Simulation summary

TlSr$_2$AcS$_4$ (No. 10) was studied in r²SCAN+rVV10 shifted to the HSE06 gap, where its calculated blueshift of the absorption onset from the bandgap equals 1.63 eV, its lowest photon energy with direct absorption coefficient α$_{dir}$ ≥ 10 μm⁻¹ equals 3.81 eV, its direct-transition absorption coefficient α(589 nm) equals 0.00 per μm and its ideal solar cell efficiency for a 0.5 μm thick absorber with direct absorption only equals 2.7 %.
Within r²SCAN, YbAl$_2$Ge$_2$ (No. 164) is found to have a mean atomic volume of 20.8 Å3/atom. Measurements on it find a volume of 21.38 Å³/atom (293 K, diffraction).